{"compound": "NbNaS3", "space_group": "Amm2", "method": "GGA-PBEsol", "volume [Å3/atom]": 22.0}
{"compound": "Te70Ge15Se15 glass", "method": "r2SCAN with HSE06's shift", "remark": "a learned potential made the glass", "index of refraction at 1550 nm": 4.190}
{"compound": "ordered Cd0.8Zn0.2O", "space_group": "R3m", "method": "HSE", "theoretical Eg (direct) [eV]": 1.08, "theoretical fundamental gap including spin–orbit effects [eV]": 1.07, "theoretical lowest direct energy gap with spin–orbit effects [eV]": 1.07, "observed": "Cd0.8Zn0.2O (alloy, Fm-3m): optical gap = 2.52 eV (film, Optical gap)"}
{"compound": "cubic Nb3Sn(100)/cubic SrO(100) junction", "method": "r2SCAN+rVV10", "shortest distance across the interface [Å]": 2.03, "dipole-induced potential shift at the interface [eV]": 2.50}
{"compound": "SnTiHf2C4", "space_group": "P3m1", "method": "vdW-DF-cx", "volume [Å3/atom]": 15.1}
{"compound": "CH7F5N6O2S", "space_group": "P-1", "system": "at 1 GPa", "method": "r2SCAN+D3(BJ)", "volume [Å3/atom]": 9.0, "observed": "CH7F5N6O2S (P-1) at ambient pressure: volume = 10.11 Å³/atom (293 K, diffraction)"}
{"compound": "Ca3Ge2P4", "space_group": "P21/c", "method": "r²SCAN", "low-frequency dielectric constant": 15.7}
{"compound": "SnBaGe", "space_group": "P3m1", "method": "r²SCAN", "distance to the convex hull [meV per atom]": 11, "E_coh [eV atom⁻¹]": 3.71, "D_calc [g/cc]": 5.69, "E_form (SOC) [eV atom⁻¹]": -0.652}
{"compound": "Pb2CsF5", "space_group": "I4/mmm", "method": "PET-MAD-S 1.6 (machine-learned potential)", "volume [Å3/atom]": 19.7}
{"compound": "SnGeTe3", "space_group": "P-31m", "method": "r2SCAN+rVV10", "ε′(633 nm)": 12, "imaginary part of the dielectric function at 633 nm": 11}
{"compound": "NiCoFe2", "space_group": "F222", "method": "TASK", "net spin moment [μB/atom]": 2.04}
{"compound": "Al2Au3La", "space_group": "Cmmm", "method": "r²SCAN", "DOS at EF with SOC [per eV per atom]": 0.42}
{"compound": "face-centered cubic Pt", "system": "V_Pt migration, path: the easiest", "method": "r2SCAN on a learned potential's paths", "Em [eV]": 1.22}
{"compound": "Al3AgAs2Te2", "space_group": "P-4m2", "method": "r²SCAN", "hole eff. mass (directional harmonic avg.) [m_e]": 0.655, "G_Hill [GPa]": 26.03, "Young's modulus E in the Hill approximation [GPa]": 68.25, "elastic tensor component C11 [GPa]": 107.3, "elastic tensor component C12 [GPa]": 26.22}
{"compound": "TmLaO3(001)", "space_group": "Pnma", "system": "terminated by 2 O over O, from the bulk band edges", "method": "HSE", "remark": "4f levels left out", "surface ionization energy [eV]": 6.32}
{"compound": "Al20Cr2Ca", "space_group": "Fd-3m", "method": "r2SCAN+SOC", "Cr orbital magnetic moment (spin quantization axis along a) [Bohr magnetons]": -0.008}
{"compound": "cubic BaF2(110)/cubic TiN(100) junction", "method": "r2SCAN+rVV10", "remark": "an idealized interface; this method failed its lab check", "inverse interfacial capacitance density at fixed ionic positions [m²/F]": 3.6, "ΔEOT (frozen ions) [Å]": 1.3}
{"compound": "ZnCd2MgTe4", "space_group": "I-4", "system": "substitutional In on the Cd site, site 2b at 0 0 0.5, in the growth that favours it most", "method": "r2SCAN+rVV10 with HSE06 band edges", "E_f(q = +1, EF = E_VBM) [eV]": -0.91, "E_f(q = -1, EF = E_VBM) [eV]": 2.91}
{"compound": "LaBa2F8", "space_group": "Immm", "method": "r²SCAN", "Ba-5d N(EF) per eV per Ba atom": 0.017, "La-5d N(EF) per eV per La atom": 0.013, "La-4f N(EF) per eV per La atom": 0.013, "F-2p N(EF) per eV per F atom": 0.58}
{"compound": "PtCaAs2", "space_group": "P2/m", "method": "r²SCAN", "imaginary dielectric function ε2 (interband only) at 3 eV": 11, "imaginary dielectric function ε2 (interband only) at 5 eV": 10}
{"compound": "C40 VSi2", "space_group": "P6222", "method": "PET-OMat-S (machine-learned potential)", "volume [Å3/atom]": 12.8, "observed": "volume = 12.82 Å³/atom (diffraction)"}
{"compound": "NbVMn4", "space_group": "F-43m", "method": "r²SCAN", "remark": "metallic, and in good metals electrons carry most of the heat", "bulk/shear modulus ratio": 1.20, "longitudinal sound velocity [km/s]": 5.33, "shear-wave speed cs [km/s]": 3.34, "Debye velocity [km/s]": 3.68, "θ_Debye [K]": 457, "κph,min [W/m·K]": 1.2}
{"compound": "NiCaP2O7", "space_group": "P-1", "system": "at 300 K", "method": "r2SCAN+U", "κL ∥ a (within one 100 nm grain) [W/m·K]": 2.3, "lattice contribution to the thermal conductivity along b within one grain of size 100 nm [W/m·K]": 3.2, "phonon thermal conductivity in the c direction inside one 100 nm grain [W/m·K]": 2.6}
{"compound": "C8H10P2", "space_group": "P21/c", "system": "at 4 GPa", "method": "HSE06+D3(BJ)", "remark": "doubtful", "electron effective mass m* [m_e]": 1.54}